* Li5InS4 (space group P21/m), temperature: 300: Boltzmann equation in r2SCAN+rVV10 r2SCAN BTE mode-averaged phonon linewidth normalized by frequency at room temperature 27.94 %
* triclinic BaSrLaBiO$_6$ (space group P-1, triclinic), mobile electrons: HSE06 with spin–orbit coupling max. power factor/τ (Seebeck magnitude ≥ 100 μV/K, T = 300 K) 6.7 ×10¹⁰ W/(m K² s)
* Sc3CoAu2 (space group P4/mmm): DFT-r2SCAN Sc–Co nearest-neighbor distance 2.78 Å, Sc–Au nearest-neighbor distance 2.91 Å
* tetragonal Rb$_2$CdF$_2$I$_2$ (space group I4/mmm, tetragonal), -1.5% biaxial strain parallel to (001), zero out-of-plane strain: CAM-B3LYP calculated E$_g$ (direct) 6.409 eV
* TiV2W (space group P4/mmm): DFT-r2SCAN width of the hyperbolic region 0.00 eV, interband ε$_2$ averaged over 800–2500 nm 37
* monoclinic Ca$_3$WO$_6$ (space group P2$_1$/c, monoclinic): r2SCAN+U net magnetization 0.00 Bohr magnetons per atom
* RbAuI6 (space group P-1): r2SCAN+rVV10 Pugh's ductility index (B/G) 2.52, longitudinal sound velocity 1.76 km/s, transverse acoustic velocity 0.90 km/s, average sound velocity 1.00 km/s, Debye temp. 87 K, minimum lattice thermal conductivity 0.17 W m⁻¹ K⁻¹
* orthorhombic CrThO$_4$(IO$_3$)$_2$ (space group P2$_1$2$_1$2$_1$, orthorhombic): DFT-r2SCAN effective hole mass along the crystallographic c axis 7.8 m_0, hole effective mass along the b axis 9.2 m_0, m*$_h$,a 9.6 m_0
* trigonal CaSnSeO$_6$ (space group P312, trigonal): DFT-HSE06 cell volume per atom 12.6 Å³ per atom
* trigonal BaY$_6$Si$_3$B$_6$O$_{24}$F$_2$ (space group P3m1, trigonal): DFT-r2SCAN B 2p orbital occupancy per atom 1.0, occupied B 2p band center relative to the valence band maximum -5.04 eV, O 2p orbital occupancy per atom 5.0, occupied O 2p band center relative to the valence band maximum -2.46 eV, F 2p orbital occupancy per atom 5.6, occupied F 2p band center relative to the valence band maximum -3.27 eV
* monoclinic MgSc$_2$Se$_2$S$_2$ (space group C2, monoclinic): DFT-r2SCAN electron effective mass m* 1.58 m_0
* FeC3O3Se (space group P-1): r2SCAN+rVV10 cell volume per atom 16.4 Å³ per atom; vs measured: volume 17.62 Å³/atom (diffraction)
* tetragonal Ni$_5$RuPt$_4$ (space group P4/mmm, tetragonal): DFT-r2SCAN width of the hyperbolic region 0.00 eV, interband ε$_2$ averaged over 800–2500 nm 72
* monoclinic RbZn$_2$Br$_5$ (space group C2, monoclinic): DFT-PBEsol bulk modulus K 9 GPa
* rhombohedral La$_3$Ni$_7$Pd$_2$ (space group R-3m, rhombohedral): DFT-r2SCAN perceptual lightness L* 80, CIE a* -1, b* value 3, metric chroma C*$_{ab}$ 3
* orthorhombic MgMn$_2$O$_4$ (space group Imma, orthorhombic): r2SCAN with spin–orbit coupling magneto-crystalline anisotropy energy density K$_{MCA}$ 0.10 MJ/m³, MCA energy 0.023 meV per magnetic atom
* Tl2CuSbS4 (space group I-4): r2SCAN+rVV10 VB1–VB2 splitting 0.77 eV
* monoclinic Mg$_8$Ag$_2$Au (space group C2/m, monoclinic): DFT-r2SCAN N(E$_F$) with SOC 0.31 per eV per atom
* GaN/In0.375Al0.625N on ZnO(0001): HSE06 with spin–orbit coupling calculated E$_g$(GaN) 3.04 eV
* trigonal In$_5$Cu (space group P-3m1, trigonal): DFT-HSE06 calculated band gap 0.00 eV
* orthorhombic SrZrF$_6$ (space group Cmme, orthorhombic), mobile electrons: r2SCAN with spin–orbit coupling (remark: The electrons are so heavy that they may hop rather than move in bands, which the calculation assumes) Seebeck coefficient at 900 K and a carrier concentration of 1e+18 cm⁻³ -836 μV K⁻¹, Seebeck coefficient at 900 K and a carrier concentration of 1e+19 cm⁻³ -637 μV K⁻¹, Seebeck coefficient at 900 K and a carrier concentration of 1e+20 cm⁻³ -439 μV K⁻¹, Seebeck coefficient at 900 K and a carrier concentration of 1e+21 cm⁻³ -239 μV K⁻¹
* monoclinic InGaZnO$_4$ (space group P2/m, monoclinic), Li substituting for Zn adjacent to N substituting for O (Li$_{\mathrm{Zn}}$–N$_{\mathrm{O}}$), ordered mixed crystal: PBE0 E$_b$ for (Li$_{\mathrm{Zn}}$–N$_{\mathrm{O}}$)′ formed from Li$_{\mathrm{Zn}}$′ + N$_{\mathrm{O}}^{×}$ (positive if bound) 0.05 eV, E$_b$ for (Li$_{\mathrm{Zn}}$–N$_{\mathrm{O}}$)′′ formed from Li$_{\mathrm{Zn}}$′ + N$_{\mathrm{O}}$′ (positive if bound) -0.70 eV
* orthorhombic YNiIn$_2$ (space group Cmcm, orthorhombic): DFT-r2SCAN EFG V$_{zz}$ (In) 9.18 ×10²¹ V/m², In quadrupolar asymmetry parameter η$_Q$ 0.04, absolute value of eQV_zz/h at the indium nucleus 171 MHz, frequency of the uppermost In NQR line 28.6 MHz
* TiB(001)/SrCuAs(10-10): r2SCAN+rVV10 shortest distance across the interface 2.12 Å, interface dipole potential 0.26 eV